First-principles data

[r²SCAN] monoclinic Cs3YF6 (space group P21/c): magnetic moment per atom = 0.00 μB per atom
[r2SCAN+rVV10] cubic Rb2O (space group Fd-3m): atomic volume = 32.0 A^3/atom [lab value: Rb2O (Fm-3m): volume 25.52 Å³/atom (diffraction)]
[PET-OMat-S (machine-learned potential)] cubic LuBr2 (space group Fm-3m): lowest optical phonon frequency at Γ (imaginary shown as negative) = 85.24 1/cm
[r²SCAN] rock-salt PbSe (space group Fm-3m), at 4 GPa: atomic volume = 27.6 A^3/atom [lab value: PbSe (Fm-3m) at ambient pressure: volume 28.71 Å³/atom (diffraction)]